Simulation summary

Crystal  Symmetry  Case  lab value  Functional  Remark  Result
hexagonal CdS (10-10) on top of SnO2 (110)  -  -  -  r²SCAN+rVV10 with HSE06 band edges  -  VBM of the film relative to the substrate 1.43 eV; CBM of the film relative to the substrate 0.771 eV
I4MgNa2  I4/mmm, tetragonal  -  -  BLYP  -  effective mass of electrons 0.53 m_e
ScNbRuIn  P4mm  -0.8% uniaxial strain along [100]  -  mTASK  -  mean density of states in a window of roughly ±0.2 eV centred on EF 0.693 states/eV per atom; avg. Fermi velocity vF 2.617 10⁵ m/s
AsInSZn  R3m, rhombohedral  temperature: 600, bands: hse06, carriers: holes, doping: 19  -  strained cells' levels (r²SCAN, without spin-orbit coupling)  -  deformation potential E_def of the valence band 3.6 eV
CLa5Sn3  P63/mcm, hexagonal  -  -  r2SCAN meta-GGA  In frozen waves, with the same functional and other k-points, the mode nearest to the one at 22 cm⁻¹ lies at 34, so that frequency is doubtful  percent expansion of the a axis for 1% volume expansion 0.26; percent c-axis strain at 1% volumetric strain 0.48
Mg2NiO3  P-3m1, trigonal  -  -  r²SCAN+U  -  avg. Bader vol. (Mg) 4.4 Å^3; avg. Bader vol. (Ni) 8.5 Å^3; avg. Bader vol. (O) 12.7 Å^3
Ba2CoCu2O2S2  I4/mmm, tetragonal  -  ordered moment 4.5 μB (for Co, 5 K, powder neutron diffraction)  DFT-LDA  -  mean density of states in a window of roughly ±0.2 eV centred on EF 0.428 states/eV per atom; DOS spin polarization near EF -53.55 %; largest on-site spin moment 1.652 μ_B
Pd2RuY4  R-3m, rhombohedral  -  -  r2SCAN meta-GGA  -  volume per atom 23.5 Å³/atom
ZnCdSn2P3As  P1  -  -  DFT (PBEsol)  -  lowest zone-centre optic mode frequency (negative when imaginary) 60.72 cm-1
AsBiZr2  P63/mmc, hexagonal  -  -  r2SCAN meta-GGA  metallic, and in good metals electrons carry most of the heat  bulk/shear modulus ratio 1.79; longitudinal speed of sound 4.72 km s⁻¹; shear wave velocity 2.67 km s⁻¹; average sound speed v_avg 2.97 km s⁻¹; Debye temperature θD 310 K; minimum lattice thermal conductivity κ_min 0.69 W/mK
amorphous Zn0.64Sn0.31In0.05O1.33  -  -  -  r²SCAN+rVV10  a learned potential made the glass  dens. 6.10 g/cm^3
FrCuScF6  Imma  -  -  r2SCAN meta-GGA  -  Vzz(Sc) 3.06 ×10²¹ V/m²; scandium electric field gradient (EFG) asymmetry parameter 0.39; magnitude of the Sc quadrupole coupling constant 16.3 MHz; Sc NQR frequency ν_NQR (highest line) 3.43 MHz
amorphous Al0.61P0.25Si0.14O1.82  -  -  -  r²SCAN+rVV10  a learned potential made the glass  amorphous limit of thermal conductivity (Cahill–Pohl) at room temperature 1.2 W/mK; Cahill-Pohl lower limit to the thermal conductivity at high T 1.5 W/mK; longitudinal speed of sound 6.55 km s⁻¹; shear sound velocity 3.75 km s⁻¹
ScTaB4  Immm  -  -  r2SCAN meta-GGA  -  width of the hyperbolic region 0.00 eV; mean imaginary dielectric constant ε₂ due to interband transitions at wavelengths of 800 to 2500 nm 33
LiNaS3Th  P21/m, monoclinic  -  -  r2SCAN meta-GGA  -  effective hole mass 2° away from the [101] direction 0.67 m_e; effective hole mass parallel to b 3.7 m_e; effective hole mass 16° away from the [10−1] direction 12 m_e
Sc4MgC2Sb  P-6m2  -  -  r2SCAN meta-GGA  -  Sc-3d N(EF) per eV per Sc atom 0.47; C-2p N(EF) per eV per C atom 0.024; Sb-5s N(EF) per eV per Sb atom 0.012; Sb-5p N(EF) per eV per Sb atom 0.27
CrPS4  P-1  -  -  r²SCAN+rVV10  -  mean Cr spin magnetic moment including the spin polarization it induces 3 μ_B
AuCu2La  Cmcm, orthorhombic  -  -  r2SCAN meta-GGA  -  electron occupation of the 5d subshell per lanthanum atom 2.4; occupied La 5d band center relative to the Fermi level -2.75 eV; electron occupation of the 4f subshell per lanthanum atom 0.2; occupied La 4f band center relative to the Fermi level -2.31 eV; electron occupation of the 3d subshell per copper atom 9.7; occupied Cu 3d band center relative to the Fermi level -2.90 eV
CrNb2O6  C2/m, monoclinic  -  -  r²SCAN+U  -  separation of the two highest valence bands in the VBM spin channel 0.86 eV
ordered Rb1.5K0.5CuAs  Pm, monoclinic  same cell size and shape as Rb3KCu2P2  -  BEEF-vdW  doubtful  direction-averaged hole mass mh (harmonic mean) 2.023 m_e
CdZnO2  Pc  -  -  r2SCAN meta-GGA  -  electron m* at 21° relative to the a axis 0.14 m_e; effective electron mass m*e (⊥ to that direction) 0.17 m_e
ordered In0.25Al0.75As  P-43m, cubic  C(As), optimal growth conditions for forming the defect  -  r²SCAN with HSE06 band edges  -  defect formation energy E^f for a mid-gap Fermi level 1.31 eV
BCIn2Ni4Rh2  I4/mmm, tetragonal  -  -  HISS  -  volume per atom 12.0 Å³/atom
AgBrCl  Cm  -  -  r²SCAN+rVV10  -  avg. Bader charge (Ag) 0.73 e; avg. Bader charge (Br) -0.28 e; avg. Bader charge (Cl) -0.45 e